Benchmark for rock-salt RbBr (Fm-3m)

### Thermal expansion at 300 K
| source | value | notes |
|---|---|---|
| expt. | 38 10⁻⁶/K | NaCl type |
| expt. | 37.6 10⁻⁶/K | 300 K |
| expt. | 36.98 10⁻⁶/K | rock-salt, single crystal, 270 K, interferometry |
| LDA | 29.43 10⁻⁶/K | calculated |
| a learned potential, quasi-harmonic to first order, on a structure that the potential relaxed and DFT didn't | 31.6 10⁻⁶/K | calculated |
| PET-OMAD-S (machine-learned potential) | 43.26 10⁻⁶/K | calculated |
| PBE | 43.84 10⁻⁶/K | calculated |
| PBEsol | 39.24 10⁻⁶/K | calculated |

### Static dielectric constant
| source | value | notes |
|---|---|---|
| expt. | 4.83 | 300 K |
| expt. | 4.7 | bulk |
| LDA | 4.85 | calculated |
| HSE06+D3 | 4.62 | calculated |
| B3LYP | 5.48 | calculated |
| PBE | 5.674 | calculated |
| PBEsol | 5.29 | calculated |
| PBE+D3 | 5.08 | calculated |
| r²SCAN | 4.792 | calculated |
| r2SCANh | 4.78 | calculated |
| revPBE | 6.74 | calculated |
| RPBE | 6.788 | calculated |
| HSE06 | 5.33 | calculated |
| revPBE+D3 | 5.2 | calculated |
| PBE0 | 5.32 | calculated |
| BLYP | 5.99 | calculated |

### TO phonon
| source | value | notes |
|---|---|---|
| expt. | 87.6 cm⁻¹ | single crystal |
| expt. | 10.9 meV, or 87.9 cm⁻¹ | - |
| expt. | 88.02 cm⁻¹ | rock salt |
| HSE06 | 79.6 cm⁻¹ | calculated |
| r2SCAN+D4 | 90.7 cm⁻¹ | calculated |
| rVV10 | 95.9 cm⁻¹ | calculated |
| PBE0 | 79.7 cm⁻¹ | calculated |
| optB88-vdW | 94.3 cm⁻¹ | calculated |
| r²SCAN | 88.1 cm⁻¹ | calculated |
| r2SCANh | 87.9 cm⁻¹ | calculated |
| revPBE+D3 | 83.7 cm⁻¹ | calculated |
| revTPSS | 77.2 cm⁻¹ | calculated |
| LDA | 99.3 cm⁻¹ | calculated |
| PBEsol | 85.2 cm⁻¹ | calculated |
| r2SCAN+rVV10 | 95.7 cm⁻¹ | calculated |
| PBE | 76.1 cm⁻¹ | calculated |
| PET-OMat, harmonic, on a structure that the potential relaxed and DFT didn't | 75.7 cm⁻¹ | calculated |

### Density
| source | value | notes |
|---|---|---|
| expt. | 3.35 g/cm³ | face-centred cubic |
| PBE | 3.177 g/cm³ | calculated |
| r2SCAN+rVV10 | 3.42 g/cm³ | calculated |
| PBEsol | 3.421 g/cm³ | calculated |
| HSEsol | 3.43 g/cm³ | calculated |
| r²SCAN | 3.305 g/cm³ | calculated |

### Bulk modulus
| source | value | notes |
|---|---|---|
| expt. | 13 GPa | NaCl structure, 298 K, adiabatic |
| expt. | 13.7 GPa | 295 K, average of room-temperature measurements in Landolt-Börnstein |
| expt. | 16 GPa | 4.2 K |
| HSE06 | 12.6 GPa | calculated |
| PET-OMAD-S (machine-learned potential) | 12.44 GPa | calculated |
| PET-OMat, Reuss's bound at 300 K, on a structure that the potential relaxed and DFT didn't | 9.69 GPa | calculated |
| optB86b-vdW | 14.9 GPa | calculated |
| optB88-vdW | 15.5 GPa | calculated |
| vdW-DF-cx | 12.9 GPa | calculated |
| PET-MAD, Reuss's bound at 300 K, on a structure that the potential relaxed and DFT didn't | 11.1 GPa | calculated |
| r²SCAN | 14 GPa | calculated |
| PBE+D3 | 13.9 GPa | calculated |
| PBEsol | 13.93 GPa | calculated |
| LDA | 18.4 GPa | calculated |
| PBE0 | 12.6 GPa | calculated |
| PBE | 11.89 GPa | calculated |
| BEEF-vdW | 12.1 GPa | calculated |

### Entropy at 300 K
| source | value | notes |
|---|---|---|
| expt. | 110 J/(mol K) | standard entropy, 298 K |
| expt. | 109.96 J/(mol K) | standard entropy, 298 K |
| expt. | 108.3 J/(mol K) | standard entropy, 298.2 K, heat capacity integration |
| expt. | 25.88 cal/(mol K) | standard entropy, 298 K |
| PBE | 111.5 J/(K mol RbBr) | calculated |
| LDA | 103 J/(K mol RbBr) | calculated |
| PBEsol | 108.2 J/(K mol RbBr) | calculated |
| PET-OMAD-S (machine-learned potential) | 108.8 J/(K mol RbBr) | calculated |